Calculated properties

PBEsol run on PbF2 in Fm-3m finished: lowest optical phonon at the zone centre (negative if imaginary) = 113.7 cm⁻¹, mean linear thermal expansion coefficient at 300 K = 25.85 10⁻⁶/K, mean Grüneisen parameter at 300 K = 2.612, heat capacity at constant pressure at 300 K = 75.12 J/(mol K), entropy at 298.15 K = 110.67 J/(mol K) [lab value: linear thermal expansion coefficient 28.5 10⁻⁶/K (300 K), Grüneisen parameter 0.8 (fluorite, low-temperature limit), heat capacity 74.28 J/(mol K) (fluorite, 300 K), standard entropy 114.4 J/(mol K) (beta, 298.15 K)]
PET-OMAD-S (machine-learned potential) run on LiYSe2 in R-3m finished: lowest optical phonon at the zone centre (negative if imaginary) = 127.7 cm⁻¹, mean linear thermal expansion coefficient at 300 K = 30.21 10⁻⁶/K, thermal expansion coefficient across the c axis at 300 K = 26.98 10⁻⁶/K, thermal expansion coefficient along the c axis at 300 K = 36.69 10⁻⁶/K, mean Grüneisen parameter at 300 K = 2.174, heat capacity at constant pressure at 300 K = 100.72 J/(mol K)
PET-OMAD-S (machine-learned potential) run on alpha-NiS in P63/mmc finished: lowest optical phonon at the zone centre (negative if imaginary) = 97.10 cm⁻¹, mean linear thermal expansion coefficient at 300 K = 20.78 10⁻⁶/K, thermal expansion coefficient across the c axis at 300 K = -13.05 10⁻⁶/K, thermal expansion coefficient along the c axis at 300 K = 88.46 10⁻⁶/K, mean Grüneisen parameter at 300 K = 2.987, heat capacity at constant pressure at 300 K = 49.10 J/(mol K) [lab value: NiS (R3m): linear thermal expansion coefficient 14.5 10⁻⁶/K (295 K); NiS (millerite, R3m): heat capacity 47.11 J/(mol K) (298 K)]
PBEsol run on anatase HfO2 in I41/amd finished: lowest optical phonon at the zone centre (negative if imaginary) = 117.5 cm⁻¹, heat capacity at constant pressure at 300 K = 57.27 J/(mol K), entropy at 298.15 K = 61.44 J/(mol K) [lab value: HfO2 (P21/c): heat capacity 60.3 J/(mol K) (298.15 K, evaluated compilation); HfO2 (phase not stated): standard entropy 59.37 J/(mol K) (298 K)]
PBEsol run on RbBi2 in Fd-3m finished: lowest optical phonon at the zone centre (negative if imaginary) = 46.75 cm⁻¹, mean linear thermal expansion coefficient at 300 K = 24.93 10⁻⁶/K, mean Grüneisen parameter at 300 K = 2.190, heat capacity at constant pressure at 300 K = 78.96 J/(mol K), entropy at 298.15 K = 175.38 J/(mol K)
PET-OMAD-S (machine-learned potential) run on Al3PAs2 in I-4m2 finished: lowest optical phonon at the zone centre (negative if imaginary) = 83.05 cm⁻¹, mean linear thermal expansion coefficient at 300 K = 3.708 10⁻⁶/K, mean Grüneisen parameter at 300 K = 0.490, heat capacity at constant pressure at 300 K = 130.50 J/(mol K), entropy at 298.15 K = 156.54 J/(mol K)
PET-OMAD-S (machine-learned potential) run on TiCuIrAl in F-43m finished: lowest optical phonon at the zone centre (negative if imaginary) = 107.1 cm⁻¹, mean linear thermal expansion coefficient at 300 K = 11.79 10⁻⁶/K, mean Grüneisen parameter at 300 K = 2.274, heat capacity at constant pressure at 300 K = 94.20 J/(mol K), entropy at 298.15 K = 130.00 J/(mol K)
PBEsol run on MoSb in P-6m2 finished: lowest optical phonon at the zone centre (negative if imaginary) = 236.0 cm⁻¹, mean linear thermal expansion coefficient at 300 K = 5.606 10⁻⁶/K, mean Grüneisen parameter at 300 K = 1.223, heat capacity at constant pressure at 300 K = 47.86 J/(mol K), entropy at 298.15 K = 65.02 J/(mol K)
PBEsol run on MgAgSb in F-43m, at a pressure of 6 GPa finished: lowest optical phonon at the zone centre (negative if imaginary) = 161.2 cm⁻¹, mean linear thermal expansion coefficient at 300 K = 11.02 10⁻⁶/K, mean Grüneisen parameter at 300 K = 1.667, heat capacity at constant pressure at 300 K = 72.54 J/(mol K), entropy at 298.15 K = 109.50 J/(mol K) [lab value: MgAgSb (F-43m) at ambient pressure: linear thermal expansion coefficient 21 10⁻⁶/K (300 to 693 K, high-temperature powder X-ray diffraction)]
PBEsol run on L21 HfNi2Ga finished: lowest optical phonon at the zone centre (negative if imaginary) = 118.8 cm⁻¹, mean linear thermal expansion coefficient at 300 K = 11.88 10⁻⁶/K, mean Grüneisen parameter at 300 K = 2.135, heat capacity at constant pressure at 300 K = 99.48 J/(mol K), entropy at 298.15 K = 146.80 J/(mol K)
PBEsol run on AgAl in P6_3/mmc finished: lowest optical phonon at the zone centre (negative if imaginary) = 53.84 cm⁻¹, mean linear thermal expansion coefficient at 300 K = 18.01 10⁻⁶/K, thermal expansion coefficient across the c axis at 300 K = 20.03 10⁻⁶/K, thermal expansion coefficient along the c axis at 300 K = 13.97 10⁻⁶/K, mean Grüneisen parameter at 300 K = 2.317, heat capacity at constant pressure at 300 K = 49.46 J/(mol K)
PBEsol run on AlB2-type TiB2 in P6/mmm, at a pressure of 2.5 GPa finished: lowest optical phonon at the zone centre (negative if imaginary) = 532.6 cm⁻¹, mean linear thermal expansion coefficient at 300 K = 4.442 10⁻⁶/K, thermal expansion coefficient across the c axis at 300 K = 3.334 10⁻⁶/K, thermal expansion coefficient along the c axis at 300 K = 6.659 10⁻⁶/K, mean Grüneisen parameter at 300 K = 1.267, heat capacity at constant pressure at 300 K = 43.26 J/(mol K) [lab value: TiB2 (P6/mmm) at ambient pressure: linear thermal expansion coefficient 7.8 10⁻⁶/K (mean coefficient), linear thermal expansion coefficient 5.9 10⁻⁶/K (in the basal plane, 300 K, high-temperature X-ray powder diffraction), linear thermal expansion coefficient 9.3 10⁻⁶/K (along c, 300 to 1073 K, push-rod dilatometry), heat capacity 10.58 cal/(mol K) (298 K)]